First-principles data

Q: What does r2SCAN meta-GGA give for triclinic Mg$_{2}$Zr$_{5}$O$_{12}$ (space group No. 2)?
A: The bulk modulus B is 184 GPa.

Task: estimate the r2SCAN meta-GGA result for tetragonal Ba$_{2}$Fe$_{2}$OSe$_{2}$F$_{2}$ (space group No. 139).
Answer: bulk modulus B 69 GPa

Task: estimate the PET-MAD-S 1.6 (machine-learned potential) result for rhombohedral HfZn$_{3}$Ga$_{3}$ (space group No. 166).
Answer: bulk modulus B 84 GPa

Task: estimate the r²SCAN+U result for tetragonal Mg$_{2}$VF$_{6}$ (space group No. 136).
Answer: bulk modulus B 105 GPa

Task: estimate the r2SCAN meta-GGA result for cubic UAl$_{3}$ (space group No. 221).
Answer: bulk modulus B 88 GPa

Task: estimate the r2SCAN meta-GGA result for AlSbO4 (space group I41md).
Answer: bulk modulus B 222 GPa

Q: What does r²SCAN+U give for orthorhombic NiGeO$_{3}$ (space group No. 51)?
A: The bulk modulus B is 82 GPa.

Task: estimate the MS2, Reuss's bound, as under hydrostatic pressure result for galenobismutite (PbBi$_{2}$S$_{4}$).
Answer: bulk modulus B 16 GPa
Measurements on it find a bulk modulus of 43.9 GPa (galenobismutite, single crystal, single-crystal X-ray diffraction).

Task: estimate the r²SCAN+U result for rhombohedral YBiNi$_{2}$O$_{6}$ (space group No. 146).
Answer: bulk modulus B 149 GPa

Task: estimate the DFT (PBEsol) result for tetragonal NiPdCu$_{2}$ (space group No. 123).
Answer: bulk modulus B 192 GPa

Task: estimate the r2SCAN meta-GGA result for orthorhombic Sc$_{6}$RuIr$_{5}$ (space group No. 65).
Answer: bulk modulus B 177 GPa

Task: estimate the r2SCAN meta-GGA result for LaRu2SbN (space group Cmcm).
Answer: bulk modulus B 149 GPa

Q: What does r2SCAN meta-GGA give for Fe4Ir2GaGe (space group P-4m2)?
A: The bulk modulus B is 201 GPa.

Task: estimate the r2SCAN meta-GGA result for D1a WNi$_{4}$.
Answer: bulk modulus B 263 GPa

Task: estimate the r²SCAN+rVV10 result for rhombohedral HfTe (space group No. 166).
Answer: bulk modulus B 39 GPa

Task: estimate the r²SCAN+rVV10 result for MnS (space group P63/mmc).
Answer: bulk modulus B 81 GPa
Experimentally, MnS (Fm-3m) has a bulk modulus of 81 GPa (298 K, isothermal).

Task: estimate the r2SCAN meta-GGA result for orthorhombic TaGaSi (space group No. 43).
Answer: bulk modulus B 171 GPa

Task: estimate the r2SCAN meta-GGA result for monoclinic Zn$_{2}$TiF$_{8}$ (space group No. 12).
Answer: bulk modulus B 78 GPa

Q: What does r²SCAN+rVV10 give for hexagonal Pr$_{5}$Bi$_{3}$ (space group No. 193)?
A: The bulk modulus B is 59 GPa.

Q: What does r2SCAN meta-GGA give for hexagonal Zr$_{5}$CdPb$_{3}$ (space group No. 193)?
A: The bulk modulus B is 105 GPa.

Q: What does r2SCAN meta-GGA give for hexagonal Zr$_{3}$C$_{2}$Sb (space group No. 194)?
A: The bulk modulus B is 163 GPa.

Q: What does DFT (PBEsol) give for ScGd5TeO12 (space group P1, no. 1)?
A: The bulk modulus B is 145 GPa.

Q: What does r2SCAN meta-GGA give for tetragonal EuPtAs (space group No. 109)?
A: The bulk modulus B is 97 GPa.

Q: What does r2SCAN meta-GGA give for tetragonal V$_{5}$Ge$_{2}$Si (space group No. 140)?
A: The bulk modulus B is 153 GPa.

Task: estimate the r2SCAN meta-GGA result for Rb2MgHgF6 (space group Fm-3m).
Answer: bulk modulus B 69 GPa

Task: estimate the DFT (PBEsol) result for rhombohedral Ba$_{3}$Zn$_{3}$SbAs$_{2}$H$_{3}$ (space group No. 146).
Answer: bulk modulus B 50 GPa

Q: What does r²SCAN+rVV10 give for Mg3In2Se6 (space group R3)?
A: The bulk modulus B is 35 GPa.

Task: estimate the BLYP result for rhombohedral LaAlO$_{3}$.
Answer: bulk modulus B 171 GPa
When it is measured, the bulk modulus is 190 GPa.

Q: What does DFT (PBEsol) give for rhombohedral LiVO$_{3}$ (space group No. 161)?
A: The bulk modulus B is 105 GPa.

Task: estimate the r2SCAN meta-GGA result for Sc4Si2N (space group I4/mmm).
Answer: bulk modulus B 108 GPa

Q: What does r2SCAN meta-GGA give for monoclinic Sr$_{2}$YAgS$_{4}$ (space group No. 10)?
A: The bulk modulus B is 62 GPa.

Q: What does r2SCAN meta-GGA give for rhombohedral W$_{2}$Mn$_{3}$Co (space group No. 166)?
A: The bulk modulus B is 203 GPa.